Calculated properties

- Sr$_{3}$ZnNiO$_{6}$ (R-3c, No. 167): r²SCAN+U mean atomic volume 12.8 A^3/atom
- CrB-type NbB (Cmcm): LDA mean atomic volume 11.1 A^3/atom; vs experiment: volume 11.39 Å³/atom (diffraction)
- Mg3Sn3Se2Te4 (C2/m), +1% uniaxial strain along [001]: PBEsol mean atomic volume 27.2 A^3/atom
- Cr$_{5}$Se$_{8}$ (C2/m, No. 12): r²SCAN mean atomic volume 20.5 A^3/atom
- β-HgS (F-43m, No. 216), ε$_{biax}$ = +2% in the (001) plane: PBEsol mean atomic volume 25.7 A^3/atom; vs experiment: unstrained HgS (F-43m): volume 25.05 Å³/atom (diffraction)
- SOI$_{2}$ (P2$_{1}$/m, No. 11): PBEsol+D3 mean atomic volume 27.0 A^3/atom
- Ti$_{6}$Rh$_{7}$Ga$_{16}$ (Fm-3m, No. 225): r²SCAN mean atomic volume 15.2 A^3/atom
- LaWO$_{3}$ (Pnma, No. 62): HSE06 mean atomic volume 13.1 A^3/atom